First-principles data

tetragonal Hf$_4$ZrAg$_5$ in P4/mmm was studied in DFT-r2SCAN, where its elastic constant C$_{11}$ equals 103.7 GPa, its elastic constant C$_{12}$ equals 131.0 GPa, its elastic constant C$_{13}$ equals 105.7 GPa, its elastic constant C$_{33}$ equals 158.7 GPa and its elastic constant C$_{44}$ equals 59.07 GPa.

Within DFT-r2SCAN, B2 ruthenium aluminide in Pm-3m is found to have an elastic constant C$_{11}$ of 349 GPa and an elastic constant C$_{33}$ of 349 GPa.

tetragonal Ti$_2$PdCu in P4/mmm was studied in MACE-MPA-0 (machine-learned potential) (remark: doubtful: it relaxed to a cell whose proportions differ from the given one's by over 8%), where its elastic constant C$_{11}$ equals 138.4 GPa, its elastic constant C$_{12}$ equals 151.1 GPa, its elastic constant C$_{13}$ equals 113.9 GPa, its elastic constant C$_{33}$ equals 132.8 GPa and its elastic constant C$_{44}$ equals 56.87 GPa.

Within vdW-DF2, rock-salt CrN in Fm-3m (remark: in the listed cell's axes, as a mean over any domains of the calculated Pmmn structure) is found to have an elastic constant C$_{11}$ of 456 GPa, an elastic constant C$_{12}$ of 98.5 GPa, an elastic constant C$_{13}$ of 98.5 GPa, an elastic constant C$_{33}$ of 456 GPa, an elastic constant C$_{44}$ of 124 GPa and an elastic constant C$_{66}$ of 124 GPa. Experimentally, CrN (Fm-3m) has a C11 of 540 GPa (film, X-ray diffraction strain analysis of a polycrystalline coating).